Calculations on F5 N2 Sr4 in Immm, #71 with DFT-r2SCAN yield a PDOS(E$_{F}$) of strontium 4d orbitals per eV per atom of Sr of 0.13, a PDOS(E$_{F}$) of nitrogen 2p orbitals per eV per atom of N of 0.52 and a PDOS(E$_{F}$) of fluorine 2p orbitals per eV per atom of F of 0.009. With DFT-r2SCAN, we obtain for Rh1 Sn4 in I4$_{1}$/acd, #142 an Im ε$_{inter}$ at ħω = 3 eV of 19 and an Im ε$_{inter}$ at ħω = 5 eV of 7.1. With DFT-r2SCAN, we obtain for AcTiTaO6 in C2 a modulus of the tantalum nuclear quadrupole coupling e²Qq/h of 648 MHz and a maximum tantalum nuclear quadrupole resonance (NQR) frequency of 133 MHz. With r2SCAN+rVV10, we obtain for Ag1 Au3 Ba2 Sb4 in P-4m2, #115 an Im ε$_{inter}$ at ħω = 3 eV of 13 and an Im ε$_{inter}$ at ħω = 5 eV of 7.1. Calculations on Co1 F6 Zn1 in P-31c, #163 with r2SCAN+U yield a largest spin magnetic moment in an atom-centered sphere of 0.92 Bohr magnetons and a stabilization energy of the best altermagnetic state over the best competing magnetic state of -0.4 meV per magnetic atom. With r2SCAN with HSE06 band edges, we obtain for lanthanum at the calcium position (La$_\text{Ca}$) in sarabauite (CaSb$_{10}$O$_{10}$S$_{6}$) (in the growth limit that most favours this defect) (remark: further charges may be stable; The perfect crystal gains by a distortion that a defect or a carrier set off in another calculation, so it is probably unstable at 0 K, and these numbers are for the undistorted form) a charge-state +1 formation energy (E$_{F}$ at the VB maximum) of -1.29 eV and a charge-state 0 formation energy (E$_{F}$ at the VB maximum) of 1.15 eV. Calculations on Pb1 S5 Sn4 in R-3m, #166 with DFT-r2SCAN yield a cell parameter a of 4.132 Å, a unit cell dimension c of 50.63 Å, a mass density of 5.605 g/cm^3 and a mean nearest-neighbour distance of 2.914 Å. Experiment gives Pb1 S5 Sn4 (montesite) a density of 5.66 g/cm³ (natural, massive; species status uncertain). With r2SCAN+rVV10, we obtain for Ce1 K2 S6 Sc2 in C2/m, #12 a ⟨q$_{Bader}$⟩(K) of 0.82 e, a ⟨q$_{Bader}$⟩(Ce) of 1.96 e, a ⟨q$_{Bader}$⟩(Sc) of 1.88 e and a ⟨q$_{Bader}$⟩(S) of -1.23 e. With DFT-HSE06, we obtain for F6 K5 Tl1 in C2/m, #12 a theoretical energy gap of 6.08 eV. Calculations on the Ca4 In2 N1(101) surface in I4$_{1}$/amd, #141 (top layer Ca, then CaN, Ca and In) with DFT-r2SCAN yield a displacement of surface calcium atoms away from the middle of the slab of -0.16 Å. With DFT-r2SCAN, we obtain for MgAg4 in I4/m a bulk modulus B of 92 GPa. Calculations on Bi2 C1 Sc4 in I4/mmm, #139 with DFT-r2SCAN yield a logarithmic volume derivative of the magnetic moment of 0.19 and a bulk modulus B of 74.1 GPa. Calculations on Ag2 Be1 S4 Si1 in I-4, #82 with DFT-r2SCAN yield an avg. on-site spring constant k of Ag of 47 N/m, an avg. on-site spring constant k of Be of 120 N/m, an avg. on-site spring constant k of Si of 291 N/m and an avg. on-site spring constant k of S of 166 N/m. Calculations on 1T-PtS2 in P-3m1 with BLYP (remark: it relaxed far from the starting structure) yield a formation energy of -0.36 eV per atom. Measurements on it find a formation enthalpy of -26 kcal/mol (298 K). With DFT-r2SCAN, we obtain for Ba3 In2 O11 Zn5 in F-43m, #216 a principal EFG component V$_{zz}$ at the Ba site of -8.18 ×10²¹ V/m², an asymmetry parameter η of the Ba EFG tensor of 0.43, a modulus of the barium nuclear quadrupole coupling e²Qq/h of 46.7 MHz, a maximum barium nuclear quadrupole resonance (NQR) frequency of 24.1 MHz, a principal EFG component V$_{zz}$ at the In site of -0.60 ×10²¹ V/m² and an asymmetry parameter η of the In EFG tensor of 0.00. With DFT-r2SCAN, we obtain for Ca1 Cu5 Si2 in Immm, #71 an Im ε$_{inter}$ at ħω = 3 eV of 6.7 and an Im ε$_{inter}$ at ħω = 5 eV of 7.0. Calculations on cotunnite-type PbBr2 in Pnma with r2SCAN+rVV10 yield a V/N of 30.2 Å³/atom. In the lab, it shows a volume of 30.34 Å³/atom (diffraction). With DFT-HSE06, we obtain for the O7 P2 Sr2(110) surface in C2/m, #12 (5.7 Å thick layer) a surface electron affinity χ of 1.22 eV. With DFT-PBEsol, we obtain for Li4CuNI2 in Immm a wavenumber of the lowest-lying optical phonon at the Brillouin zone centre (negative if imaginary) of 54.74 1/cm. With DFT-r2SCAN, we obtain for B3 F1 Mg5 O9 in Pnma, #62 a vibrational free energy at 50 K of 97 meV/atom, a vibrational free energy at 100 K of 97 meV/atom, a vibrational free energy at 200 K of 92 meV/atom, a vibrational free energy at 298 K of 82 meV/atom, a vibrational free energy at 600 K of 20 meV/atom and a vibrational free energy at 1000 K of -112 meV/atom. With DFT-r2SCAN, we obtain for Cl6 N1 Y3 in P-1, #2 a formation energy of -2.52 eV per atom. Calculations on Ca1 O12 Sr3 V4 in Cm, #8 with r2SCAN+U yield a mean atoms-in-molecules (AIM) basin volume for Sr of 15.0 Å^3, a mean atoms-in-molecules (AIM) basin volume for Ca of 11.8 Å^3, a mean atoms-in-molecules (AIM) basin volume for V of 6.6 Å^3 and a mean atoms-in-molecules (AIM) basin volume for O of 11.9 Å^3. Calculations on Br5 Na4 Tl1 in Immm, #71 with r2SCAN+rVV10 yield a convex hull distance ΔE$_{hull}$ of 32 meV/atom, a cohesive energy of 3.03 eV per atom, a mass density of 4.11 g/cm^3 and a formation energy with SOC of -1.581 eV per atom. Calculations on 2H-AgAlO$_{2}$ (biaxially strained by -1.5% in the (11-20) plane) with CHGNet 0.3.0 (machine-learned potential) yield an E$_{strain}$ of 4.666 meV/atom and a mean in-plane stress σ$_{∥}$ (positive = tensile) of -4.623 GPa. With DFT-r2SCAN, we obtain for Gd1 Ru2 Si4 Y1 in Pm, #6 a V/N of 17.7 Å³/atom. Calculations on Hf2IrGa in P21/m with DFT-r2SCAN yield an elastic stiffness C44 of 108 GPa, an elastic stiffness C55 of 58.1 GPa, an elastic stiffness C66 of 103 GPa, an elastic stiffness C15 of 36.3 GPa, an elastic stiffness C25 of 1.4 GPa and an elastic stiffness C35 of 7.3 GPa. With r2SCAN+rVV10, we obtain for Ca3 Se1 Te2 in Immm, #71 (absolute temperature 600 K) a phonon thermal conductivity of 3.3 W/m-K, an isotopically pure lattice thermal conductivity of 3.3 W/m-K, a phonon thermal conductivity κ$_{ph}$ in grains of size 100 nm of 2.2 W/m-K, a phononic thermal diffusivity of 2.4 mm²/s, a volumetric heat capacity at constant volume of 1.37 MJ/(m³ K) and a heat-capacity-weighted relative anharmonic linewidth (% of phonon frequency) of 5.0. With DFT-r2SCAN, we obtain for As3 Ni5 Sr1 in Cmcm, #63 a mean atoms-in-molecules (AIM) basin volume for Sr of 17.8 Å^3, a mean atoms-in-molecules (AIM) basin volume for Ni of 12.3 Å^3 and a mean atoms-in-molecules (AIM) basin volume for As of 18.3 Å^3. With DFT-r2SCAN, we obtain for Ba1 O6 Ru1 Sb1 in P312, #149 (absolute temperature 300 K) a phonon thermal conductivity of 6.4 W/m-K, an isotopically pure lattice thermal conductivity of 6.5 W/m-K, a phonon thermal conductivity κ$_{ph}$ in grains of size 100 nm of 4.8 W/m-K, a phononic thermal diffusivity of 3.2 mm²/s, a volumetric heat capacity at constant volume of 2.03 MJ/(m³ K) and a heat-capacity-weighted relative anharmonic linewidth (% of phonon frequency) of 1.1. Calculations on Rh1 Sc4 Zn3 in Pmmm, #47 with DFT-r2SCAN yield a PDOS(E$_{F}$) of scandium 3d orbitals per eV per atom of Sc of 0.90, a PDOS(E$_{F}$) of rhodium 4d orbitals per eV per atom of Rh of 0.38 and a PDOS(E$_{F}$) of zinc 3d orbitals per eV per atom of Zn of 0.018. With DFT-r2SCAN, we obtain for Ca3 La1 in R-3m, #166 a formation energy of 0.03 eV per atom. With optB88-vdW, we obtain for Li2 O4 Rh1 Y1 in P2/m, #10 a V/N of 10.8 Å³/atom.